DFT results

SnFBr [C2/m], at 2 GPa | rVV10 | lowest optical phonon at the zone centre (negative if imaginary): 15.19 cm⁻¹
GeHf3Si2Ti3 [P-62m] | r2SCAN | volume: 17.3 Å³/atom
10H-carborundum [P3m1], pressure: 16 GPa | OFR2 | volume: 9.8 Å³/atom [experiment: SiC (P3m1) at ambient pressure: volume = 10.34 Å³/atom (diffraction)]
TaGe2 on diamond(111) | r2SCAN | interface energy: 3.22 J/m²
GeO8Sn3 [Immm] | r2SCAN | thermal pressure at 300 K (a): 3.1 MPa/K | thermal pressure at 300 K (b): 2.5 MPa/K | thermal pressure at 300 K (c): 2.7 MPa/K
AgK2Se4V [Fddd] | r²SCAN+rVV10 | electron density of states mass: 5.7 m_e | effective density of conduction states at 300 K: 3.4e+20 per cm³ | distance to the next conduction band: 0.00 eV | hole mass: 1.1 m_e | hole density of states mass: 1.8 m_e | effective density of valence states at 300 K: 6.1e+19 per cm³
Cr2S5Sn2 [Pnma] | r²SCAN+rVV10 | magnetic moment: 0.00 μB/atom
silver bismuth diselenide [P-3m1] | r²SCAN+rVV10 | bulk over shear modulus: 3.52 | longitudinal sound speed: 3.36 km/s | transverse sound speed: 1.52 km/s | mean sound speed: 1.72 km/s | Debye temperature: 176 K | minimum lattice thermal conductivity: 0.42 W/(m K) [experiment: AgBiSe2 (alloy, Fm-3m): longitudinal speed of sound = 2.889 km/s (ultrasonic measurement), transverse speed of sound = 1.459 km/s (ultrasonic measurement), mean speed of sound = 1.636 km/s (Debye average of measured ultrasonic speeds)]